Ac2 Cu1 O6 Sn1 in C2/m, no. 12
functional: HSE06
max. abs. magnetic moment per Cu atom (within atomic spheres): 0.76 Bohr magnetons

LaYBiAs in R3m
functional: HSE06
calculated band gap including spin-orbit coupling: 0.00 eV

Cd7BeS6Se2 in P3m1
functional: r2SCAN
calculated VBM–CBM gap: 1.15 eV

Ir1 Zr3 in Cmcm, no. 63
functional: r2SCAN
imaginary dielectric function ε<sub>2</sub> (interband only) at 3 eV: 15
imaginary dielectric function ε<sub>2</sub> (interband only) at 5 eV: 11

ilmenite-type ZnGeO3 in R-3, Co substituting for Zn, 25% Co
functional: WC
total magnetic moment per cell: 3 Bohr magnetons
largest on-site spin moment: 2.513 Bohr magnetons

Al2 Li5 Zn2 in P-3m1, no. 164
functional: r2SCAN
reflectivity at 450 nm: 42 %
reflectivity at 550 nm: 33 %
reflectivity at 633 nm: 57 %
reflectivity at 650 nm: 62 %

B2 Co5 Hf1 Sc2 in P4/mbm, no. 127
functional: r2SCAN
bulk modulus: 164 GPa

F5 Fe6 O7 in C2, no. 5
functional: r²SCAN+U
average phonon frequency of the Fe atoms: 258 cm⁻¹
average phonon frequency of the O atoms: 443 cm⁻¹
average phonon frequency of the F atoms: 293 cm⁻¹

Ag2 K1 P1 S4 in I-42m, no. 121, geometry: r2SCAN
functional: r²SCAN with independent particles and HSE06's gap, where absorption reaches 1 per μm
remark: by direct transitions alone, 1.16 eV above the indirect gap
calculated optical gap: 3.43 eV
experiment: band gap 2.92 eV (powder, optical absorption edge)

S1 Se1 Sn1 in R3m, no. 160, constrained to the WSSe lattice
functional: HISS
calculated VBM–CBM gap: 0.00 eV
experiment: S1 Se1 Sn1 (alloy, P-3m1): band gap 1.59 eV (nanostructure, diffuse reflectance)

pyrite-type NiAs2 in Pa-3
functional: r2SCAN
volume: 15.8 Å^3/atom
experiment: volume 16.01 Å³/atom (diffraction)

La1 Nb1 Ru2 in P4/mmm, no. 123
functional: r2SCAN
imaginary dielectric function ε<sub>2</sub> (interband only) at 3 eV: 25
imaginary dielectric function ε<sub>2</sub> (interband only) at 5 eV: 12

Cu2 Li2 S4 Ti1 in I-42m, no. 121
functional: r2SCAN
formation energy from the elements: -1.18 eV atom⁻¹

Cs2MnTe2 in Ibam
functional: HSE06
clamped-ion dielectric permittivity ε(∞): 4.20
refractive index n: 2.05
refractive index anisotropy (Δn): 0.185
normal-incidence reflectivity from ε<sub>∞</sub>: 0.118
electronic polarizability α<sub>e</sub>: 26.3 Å³ per formula unit

Pt2 S2 Se1 Te5 Zr2 in Cm, no. 8
functional: PBEsol
minimum optical phonon frequency ω<sub>min</sub> at the Γ point (imaginary modes negative): 56.06 cm⁻¹

BaMg5Cd2 in Immm
functional: r2SCAN
volume: 27.2 Å^3/atom

Ag1 Au1 Ba1 Se2 in Cmme, no. 67
functional: r²SCAN+rVV10
shear modulus of elasticity: 17.1 GPa
Young's modulus: 46.4 GPa
negative ratio of transverse to axial strain: 0.36
density: 7.93 g/cc
bulk modulus: 53.1 GPa
universal elastic anisotropy index: 1.8

Gd2 O11 Ti4 in C2/c, no. 15, absolute temperature 600 K
functional: r2SCAN
median heat-carrier MFP: 12 nm
median group speed of heat-conducting phonon modes: 3.0 km/s
median relaxation time τ of the heat carriers: 4.0 ps

Ag2 Al1 Ca1 F8 in P2/m, no. 10
functional: r²SCAN + spin-orbit coupling
spin-only magnetisation: 0.07 T

P3221 SiO2(10-10) on Cmcm NaAlF4(010)
functional: r²SCAN+rVV10
shortest nearest-neighbor distance across the interface: 1.72 Å

ordered HfSe<sub>1.5</sub>Te<sub>0.5</sub> in P3m1, no. 156, neutral vacancy on the Se sublattice (site 4 of 6), 36-atom cell, μ<sub>i</sub> = μ<sub>i</sub>(pure element)
functional: r2SCAN
remark: doubtful: it includes the strain energy of another functional's geometry
energy of formation: 4.08 eV

LuInO3 in Ibca
functional: HSE06
volume: 13.6 Å^3/atom

NaCdAs in Pnma
functional: r2SCAN
lattice parameter along the a axis: 7.546 Å
unit-cell edge length b: 4.464 Å
length of lattice vector c: 8.069 Å
density: 5.140 g/cc
mean NN distance: 2.823 Å
smallest interatomic separation: 2.728 Å
experiment: a = 7.576, b = 4.471, c = 8.044 Å (diffraction, on the paper's own axes)

Cl3 I1 Pd1 Rb2 in Amm2, no. 38
functional: r²SCAN+rVV10
electron band mass: 0.86 m₀

Ba1 Cl8 Gd2 in C2/m, no. 12
functional: r²SCAN+rVV10
volume magnetization μ<sub>0M</sub>: 0.60 T

PbZnSe2 in I-42d
functional: SCAN+rVV10
formation energy from the elements: -0.50 eV atom⁻¹

Na3 Pu2 Se6 Y1 in C2/m, no. 12
functional: r²SCAN+rVV10 shifted to the HSE06 gap
refractive index at 589 nm for light polarized nearly perpendicular to the ab plane: 2.27
refractive index at 589 nm for light polarized at 6° to a: 2.55
n<sub>b</sub>(589 nm): 2.60

C<sub>14</sub>H<sub>12</sub>N<sub>2</sub>Se<sub>4</sub> in P-1, no. 2
functional: BEEF-vdW
calculated VBM–CBM gap: 0.00 eV

Fe1 Mn2 Nb3 Si3 in Amm2, no. 38, double counting: fixed, bands: r2scan, kelvin: 600
functional: r²SCAN+DMFT at 600 K with a fixed double counting, paramagnetic
PM-state E<sub>gap</sub> (DMFT): 0.0 eV
DMFT long-time local moment along one axis in the paramagnetic state, maximum over sites: 1.09 Bohr magnetons
largest unscreened (instantaneous) local moment along one axis within DMFT: 2.18 Bohr magnetons

La2AsSe in P4/mmm
functional: PBEsol
density of states N(E) averaged over approximately E<sub>F</sub> ± 0.2 eV: 0.398 states/eV per atom
mean Fermi speed: 6.444 10⁵ m/s
G<sub>H</sub>: 41.48 GPa
E<sub>Hill</sub>: 105.2 GPa
elastic modulus C<sub>11</sub>: 127.1 GPa
elastic modulus C<sub>12</sub>: 77.67 GPa

O6 Rh1 Sr1 Y2 in P2<sub>1</sub>/c, no. 14
functional: r2SCAN
hole effective mass m<sub>h</sub>* at 11° from the (100) normal: 5.7 m₀
hole effective mass along the b axis: 10 m₀
hole effective mass at 11° from the c axis: 11 m₀

Fe2 Pd5 Pt4 in P2/m, no. 10
functional: r2SCAN
Fermi-level DOS including spin-orbit effects: 0.91 per eV per atom